Computed values

Calculations on CaLaBiFeO6 (Pc) with r2SCAN+U yield a magnetic moment on the bismuth atom of -0.09 Bohr magnetons and a magnetic moment on the iron atom of 3.90 Bohr magnetons.

Experimentally, FeB (Pnma) has an ordered moment of 1.1 μB (for Fe, 4 K, magnetisation). With r2SCAN, we obtain for FeB (iron monoboride) (Cmcm) a magnetic moment on the iron atom of 1.99 Bohr magnetons and a magnetic moment on the boron atom of -0.05 Bohr magnetons.

With r2SCAN, we obtain for Rh2FeGa (P4/mmm) a magnetic moment on the rhodium atom of 0.59 Bohr magnetons and a magnetic moment on the iron atom of 3.41 Bohr magnetons.

With r2SCAN+U, we obtain for KPuSnCl6 (P42nm) a magnetic moment on the plutonium atom of 4.72 Bohr magnetons.

With r2SCAN, we obtain for MgTaTeO6 (P-31c) a magnetic moment on the tantalum atom of 0.07 Bohr magnetons, a magnetic moment on the tellurium atom of 0.13 Bohr magnetons and a magnetic moment on the oxygen atom of 0.09 Bohr magnetons.

Calculations on CuNiPuO6 (P42nm) with r2SCAN+U yield a magnetic moment on the copper atom of -0.93 Bohr magnetons, a magnetic moment on the nickel atom of 1.50 Bohr magnetons and a magnetic moment on the plutonium atom of 1.34 Bohr magnetons.

With r2SCAN, we obtain for HfZr2Ti (I-4m2) a magnetic moment on the titanium atom of 0.63 Bohr magnetons.

Calculations on LuTiO3 perovskite with r2SCAN+U yield a magnetic moment on the titanium atom of 0.68 Bohr magnetons.